Cs2SrThO4 (P2/m, #10)
functional: r2SCAN meta-GGA
atomic volume: 21.0 Å3/atom

ordered W0.5Mo0.5Br3 (P-31m, #162)
functional: r2SCAN+U+rVV10
atomic volume: 29.8 Å3/atom

Nb2HSe4 (P-6m2)
functional: r2SCAN meta-GGA
largest site-resolved magnetic moment: 0.56 μB
J_s: 0.08 T
magnitude of the spin polarization at the Fermi level: 58 %
E(lowest non-FM order) − E(FM): 0.0 meV per magnetic atom

LiBeSnF7 (P21/c)
functional: r2SCAN+rVV10
atomic volume: 16.0 Å3/atom

CaSnBi2 (P4/mmm, #123)
functional: r2SCAN meta-GGA
net magnetization: 0.00 μB per atom

GdCr4O12 (R3, #146)
functional: r2SCAN+U
crystallographic density D_x: 3.41 g/cm3

TaC/HfO2/SiO2 (t_HfO2 = 2.3 nm, t_SiO2 = 0.5 nm, O plane with 3 N, contact plane with 3 Ru)
functional: PBE
Vth: 0.281 V
log10 of the gate leakage current density: -4.90 A/cm²
effective work function: 4.48 eV
work of separation (WoS): 5.46 J/m^2

KLaF4 (P2_1/m, #11)
functional: r2SCANh
heat of formation: -4.05 eV per atom

AlH3 (R-3c), at 5 GPa
functional: revPBE+D3(BJ)
atomic volume: 6.9 Å3/atom
lab value: AlH3 (Pnnm) at ambient pressure: volume = 9.52 Å³/atom (293 K, diffraction)

CsMgH3 (R-3m, #166)
functional: r2SCAN meta-GGA
crystallographic density D_x: 3.21 g/cm3
ΔE vs. competing phases: -1 meV per atom
cohesive energy: 2.22 eV per atom

SrBeAsH (P4/nmm, #129)
functional: scattering in proportion to the density of states in r2SCAN with spin-orbit coupling
Seebeck coefficient at 600 K and an electron concentration of 10²⁰ cm⁻³ with a scattering rate proportional to the density of states: -77 μV K⁻¹
Seebeck coefficient at 600 K and a hole concentration of 10²⁰ cm⁻³ (scattering rate proportional to the DOS): 183 μV K⁻¹

Sr4Ga5Al3O16 (P1, #1)
functional: r2SCAN meta-GGA
net magnetization: 0.00 μB per atom